{"compound": "Cu2ZnGeTe4", "space_group": "I-42m", "system": "Hg substituting for Cu, 1 in 8", "method": "DFT (r2SCAN)", "lattice constant a [Å]": 6.095, "lattice constant c [Å]": 12.06, "mean distance from the doped site to its 4 nearest neighbours [Å]": 2.799, "change in volume per atom [%]": 2.895}
{"compound": "K3B6O10Br", "space_group": "R3m", "method": "DFT (LDA)", "lattice constant a [Å]": 9.977, "lattice constant c [Å]": 8.683, "experimental value": "a = 10.125, c = 8.869 Å (296 K, diffraction)"}
{"compound": "CsRbH2S2", "space_group": "Pm", "system": "-0.75% equibiaxial strain in (100)", "method": "hybrid DFT (HSE06)", "lattice constant a [Å]": 4.820, "lattice constant b [Å]": 5.264, "lattice constant c [Å]": 7.108, "density [g/cm³]": 2.667, "mean distance to the nearest neighbour [Å]": 1.947, "shortest distance from H to its first shell of neighbours [Å]": 1.343}
{"compound": "kagome Fe3Sn2", "method": "LAK", "lattice constant a [Å]": 5.455, "lattice constant c [Å]": 20.884, "experimental value": "a = 5.344, c = 19.845 Å (rhombohedral)"}
{"compound": "Li3RhO4", "space_group": "Cmmm", "system": "-1% equibiaxial strain in (010)", "method": "hybrid DFT (HSE06)", "lattice constant a [Å]": 5.859, "lattice constant b [Å]": 8.005, "lattice constant c [Å]": 2.950, "density [g/cm³]": 4.507, "mean distance to the nearest neighbour [Å]": 1.964, "shortest distance from Li to its first shell of neighbours [Å]": 2.004}
{"compound": "trirutile MgTa2O6", "method": "HSE06+D3", "lattice constant a [Å]": 4.689, "lattice constant c [Å]": 9.139, "experimental value": "a = 4.719, c = 9.2 Å (trirutile)"}
{"compound": "tetragonal Na3SbS4", "space_group": "P-421c", "method": "MS2", "lattice constant a [Å]": 7.122, "lattice constant c [Å]": 7.269, "experimental value": "a = 7.16, c = 7.291 Å (tetragonal, powder, structural analysis from earlier work)"}
{"compound": "1T-TiSe2", "space_group": "P-3m1", "method": "r2SCAN+rVV10", "lattice constant a [Å]": 3.541, "lattice constant c [Å]": 6.088, "experimental value": "a = 3.54, c = 6.007 Å (hexagonal)"}
{"compound": "Ag9Cu", "space_group": "C2/m", "method": "DFT (r2SCAN)", "lattice constant a [Å]": 20.28, "lattice constant b [Å]": 2.865, "lattice constant c [Å]": 5.831, "density [g/cm³]": 10.24, "mean distance to the nearest neighbour [Å]": 2.815, "β of the conventional cell [°]": 98.30}
{"compound": "V5RuGe2", "space_group": "P-4m2", "method": "DFT (r2SCAN)", "lattice constant a [Å]": 4.706, "lattice constant c [Å]": 4.758, "density [g/cm³]": 7.895, "mean distance to the nearest neighbour [Å]": 2.420}
{"compound": "TaPt3", "space_group": "P21/m", "method": "B3LYP", "lattice constant a [Å]": 4.961, "lattice constant b [Å]": 5.632, "lattice constant c [Å]": 9.444, "cell angle β [degrees]": 100.76}
{"compound": "CeAl2", "space_group": "Fd-3m", "method": "SCAN", "lattice constant a [Å]": 7.937, "experimental value": "a = 8.06 Å (C15 (Cu2Mg type), diffraction)"}
{"compound": "Sc4InAl", "space_group": "P-6m2", "method": "DFT (r2SCAN)", "lattice constant a [Å]": 4.963, "lattice constant c [Å]": 6.234, "density [g/cm³]": 4.016, "mean distance to the nearest neighbour [Å]": 2.923, "shortest distance between two atoms [Å]": 2.866}
{"compound": "Tl2Te3", "space_group": "Cc", "method": "DFT (r2SCAN)", "lattice constant a [Å]": 12.103, "lattice constant b [Å]": 6.841, "lattice constant c [Å]": 10.364, "cell angle β [degrees]": 121.79}
{"compound": "Li2PbSnS2Se2", "space_group": "P2", "system": "-1.5% equibiaxial strain in (001)", "method": "hybrid DFT (HSE06)", "lattice constant a [Å]": 6.710, "lattice constant b [Å]": 6.768, "lattice constant c [Å]": 8.373, "density [g/cm³]": 4.907, "mean distance to the nearest neighbour [Å]": 2.519, "shortest distance from S to its first shell of neighbours [Å]": 2.391}
{"compound": "CS2", "space_group": "Cmce", "system": "external pressure of 2 GPa", "method": "HSE06+D3", "lattice constant a [Å]": 5.956, "lattice constant b [Å]": 5.166, "lattice constant c [Å]": 8.926, "density [g/cm³]": 1.841, "mean distance to the nearest neighbour [Å]": 1.540, "shortest distance from C to its first shell of neighbours [Å]": 1.540, "experimental value": "CS2 (Cmce): a = 6.344, b = 5.524, c = 8.997 Å (single crystal, 143 K, single-crystal X-ray diffraction, on the paper's own axes); CS2 (Cmce) at ambient pressure: density 1.554 g/cm³"}
{"compound": "KAuH3", "space_group": "I4/mmm", "method": "DFT-PBEsol", "lattice constant a [Å]": 5.634, "lattice constant c [Å]": 8.383}
{"compound": "perovskite KMgF3", "space_group": "Pm-3m", "method": "LAK", "lattice constant a [Å]": 3.964, "experimental value": "a = 3.986 Å (cubic perovskite)"}
{"compound": "C10H14O4Pt", "space_group": "P-1", "method": "r2SCAN+rVV10", "lattice constant a [Å]": 5.695, "lattice constant b [Å]": 6.781, "lattice constant c [Å]": 7.898, "density [g/cm³]": 2.503, "mean distance to the nearest neighbour [Å]": 1.173, "shortest distance from Pt to its first shell of neighbours [Å]": 1.984, "experimental value": "a = 5.724, b = 7.075, c = 7.942 Å (single crystal, 200 K, single-crystal X-ray diffraction, on the paper's own axes)"}
{"compound": "C3H9ClPb", "space_group": "P21/m", "method": "HSE06+D3", "remark": "doubtful: two programs disagree under rVV10", "lattice constant a [Å]": 6.005, "lattice constant b [Å]": 8.047, "lattice constant c [Å]": 6.963}
{"compound": "NbW2CN2", "space_group": "Amm2", "system": "uniaxial [100] strain of -2%", "method": "DFT (r2SCAN)", "lattice constant a [Å]": 2.789, "lattice constant b [Å]": 2.930, "lattice constant c [Å]": 15.23, "density [g/cm³]": 13.36, "mean distance to the nearest neighbour [Å]": 2.183, "shortest distance from N to its first shell of neighbours [Å]": 2.182}
{"compound": "Ag3BiSe4", "space_group": "Fmm2", "method": "DFT (r2SCAN)", "lattice constant a [Å]": 8.622, "lattice constant b [Å]": 8.635, "lattice constant c [Å]": 12.16, "density [g/cm³]": 6.226, "mean distance to the nearest neighbour [Å]": 2.625}
{"compound": "CsYZnTe3", "space_group": "Cmcm", "method": "DFT (r2SCAN)", "lattice constant a [Å]": 4.422, "lattice constant b [Å]": 17.10, "lattice constant c [Å]": 11.73, "experimental value": "a = 4.386, b = 16.712, c = 11.61 Å (153 K, diffraction, on the paper's own axes)"}
{"compound": "Mg2CdZnTe4", "space_group": "I-42m", "system": "-1% equibiaxial strain in (001)", "method": "hybrid DFT (HSE06)", "lattice constant a [Å]": 6.347, "lattice constant c [Å]": 25.89, "density [g/cm³]": 4.691, "mean distance to the nearest neighbour [Å]": 2.720, "shortest distance from Te to its first shell of neighbours [Å]": 2.669, "longest distance from Te to its first shell of neighbours [Å]": 2.825}